DFT results

- Ca2ZnSi2O7 (P-421m): a hybrid's calculation of manganese's light (HSE06 ΔSCF on r2SCAN+U's structure, scaled to measurement) Mn²⁺ photoluminescence (PL) energy 2.38 eV
- CaSnTeO6 (P312): a hybrid's calculation of manganese's light (HSE06 ΔSCF on r2SCAN+U's structure, scaled to measurement) Mn²⁺ photoluminescence (PL) energy 2.47 eV
- Ag<sub>2</sub>CdI<sub>6</sub>Mg (R3), ion: Mn2+: a hybrid's calculation of manganese's light (HSE06 ΔSCF on r2SCAN+U's structure, scaled to measurement) Mn²⁺ photoluminescence (PL) energy 1.86 eV
- Ca4Ta2O9 (P-3c1): a hybrid's calculation of manganese's light (HSE06 ΔSCF on r2SCAN+U's structure, scaled to measurement) Mn²⁺ photoluminescence (PL) energy 2 eV
- AsCa<sub>2</sub>Ge<sub>2</sub>LaMg<sub>2</sub>O<sub>12</sub> (I4<sub>1</sub>/acd), ion: Mn2+: a hybrid's calculation of manganese's light (HSE06 ΔSCF on r2SCAN+U's structure, scaled to measurement) Mn²⁺ photoluminescence (PL) energy 1.48 eV
- double perovskite Ba<sub>2</sub>CaO<sub>6</sub>Te: a hybrid's calculation of manganese's light (HSE06 ΔSCF on r2SCAN+U's structure, scaled to measurement) Mn²⁺ photoluminescence (PL) energy 2.346 eV
- AsCaO<sub>8</sub>PTh (I-4m2): a hybrid's calculation of manganese's light (HSE06 ΔSCF on r2SCAN+U's structure, scaled to measurement) Mn²⁺ photoluminescence (PL) energy 2.54 eV
- BeCaCdF<sub>4</sub>O<sub>4</sub>S (Amm2): a hybrid's calculation of manganese's light (HSE06 ΔSCF on r2SCAN+U's structure, scaled to measurement) Mn²⁺ photoluminescence (PL) energy 2.51 eV
- defect chalcopyrite zinc thiogallate: a hybrid's calculation of manganese's light (HSE06 ΔSCF on r2SCAN+U's structure, scaled to measurement) Mn²⁺ photoluminescence (PL) energy 2.1 eV